DFT results

orthorhombic NiV2O6 (Amm2) by r²SCAN+U => magnetization M 0.00 μB/atom
rhombohedral LaPtNiZn (R3m) by HSE06 => cell volume per atom 19.6 A^3/atom
orthorhombic Sc4GaO (Cmcm) by r2SCAN => D_calc 4.16 g/cm3
tetragonal Y2CoAuC (P4/mmm) by HSE06 => theoretical electronic band gap 0.00 eV
tetragonal Sr2Ti2SbAsOF2 (I4mm) by r2SCAN => hole effective mass mh* in the (001) plane 0.28 m0, m*h,∥c 46 m0
tetragonal Au2AgZn (P4/mmm) by r2SCAN => lowest Γ-point phonon frequency excluding acoustic modes (imaginary reported as negative) 59.33 cm⁻¹
trigonal Sn3SeS2 (P-3m1), mobile holes (h⁺) by HSE06+SOC => peak relaxation-time-normalized power factor at 600 K 53 ×10¹⁰ W/(m K² s), peak relaxation-time-normalized power factor at 900 K 98 ×10¹⁰ W/(m K² s)
orthorhombic Cd4OS3 (Pmn21) by r2SCAN => hull distance 37 meV/atom, cohesive energy per atom 2.88 eV/atom, D_calc 5.13 g/cm3
monoclinic Sr6Se5 (C2/m), electron carriers by HSE06+SOC => peak relaxation-time-normalized power factor at room temperature 11 ×10¹⁰ W/(m K² s), peak relaxation-time-normalized power factor at 600 K 26 ×10¹⁰ W/(m K² s), peak relaxation-time-normalized power factor at 900 K 38 ×10¹⁰ W/(m K² s)
L12 NiPt3 (Pm-3m) by MACE-MPA-0 (machine-learned potential) => lowest Γ-point phonon frequency excluding acoustic modes (imaginary reported as negative) 109.9 cm⁻¹
hexagonal Cu5In (P-62m) by r2SCAN => ΔHf 0.01 eV/atom
triclinic BaCu2SnSeS3 (P1), electron carriers by HSE06+SOC => peak relaxation-time-normalized power factor at room temperature 2.3 ×10¹⁰ W/(m K² s), peak relaxation-time-normalized power factor at 600 K 6.1 ×10¹⁰ W/(m K² s), peak relaxation-time-normalized power factor at 900 K 11 ×10¹⁰ W/(m K² s)
orthorhombic Ti5CrB9 (Cmcm) by r2SCAN => G 241.6 GPa, elastic modulus 546 GPa
orthorhombic SnCO3 (Pnma), 119Sn Mössbauer spectrum by r²SCAN+rVV10 => Sn isomer shift δ (vs. CaSnO3 or SnO2) 3.65 mm/s, Sn Mössbauer ΔEQ 1.67 mm/s, Vzz at the Sn nucleus -19.9 ×10²¹ V/m², electric field gradient asymmetry η at the tin nucleus 0.25
tetragonal LaMnGa3 (I-4m2) by r2SCAN => Im ε_inter at ħω = 3 eV 16, Im ε_inter at ħω = 5 eV 9.0
monoclinic CaCmV2O6 (Pc) by r²SCAN+U shifted to the HSE06 gap => long-wavelength refractive index 2.62, electronic contribution to the dielectric constant 6.84, refractive index at a wavelength of 589 nm 2.56, birefringence in the long-wavelength limit 0.263, 589 nm birefringence 0.241, direct absorption edge (α = 1 μm⁻¹) 1.86 eV
trigonal Mn2GeI6 (P-31m) by HSEsol (remark: not the ground state) => theoretical electronic band gap 3.18 eV
Si0.66Y0.34O0.6N0.82 glass by r²SCAN with HSE06's shift (remark: a learned potential made the glass) => theoretical Tauc band gap 4.446 eV, refractive index (633 nm) 1.995
monoclinic Ti2Rh2SbAs (Pm), N_As, site 1a at 0.25 0 0.24, in the growth that favours it most by r²SCAN with HSE06 band edges => ΔEf(q = +2) with the Fermi energy at the VBM 6.09 eV, ΔEf(q = +1) with the Fermi energy at the VBM 5.99 eV, ΔEf(q = 0) with the Fermi energy at the VBM 5.83 eV, ΔEf(q = -1) with the Fermi energy at the VBM 6.14 eV, ΔEf(q = -2) with the Fermi energy at the VBM 6.93 eV, ΔEf(q = -3) with the Fermi energy at the VBM 7.87 eV
orthorhombic Cr2FeC2 (Cmcm) by r2SCAN => elastic constant C44 72.9 GPa, elastic constant C55 124 GPa, elastic constant C66 167 GPa
Ti4O5 (I4/m) by r²SCAN+U => largest atom-resolved magnetic moment 0.88 μ_B, saturation magnetisation μ_0M_s 0.00 T, energy of the lowest non-ferromagnetic order relative to the ferromagnetic state -221 meV per magnetic atom
orthorhombic black P, Se_P by HSE06 => donor level (+1/0) above Ev 0.16 eV
NiAl (Pmmn) by PBEsol => cell volume per atom 12.1 A^3/atom; vs measured: NiAl (Pm-3m): volume 11.96 Å³/atom (diffraction)
triclinic AcAg2HgF8 (P-1) by r2SCAN => saturation magnetisation μ_0M_s 0.062 T, spin polarization P at the Fermi energy -100 %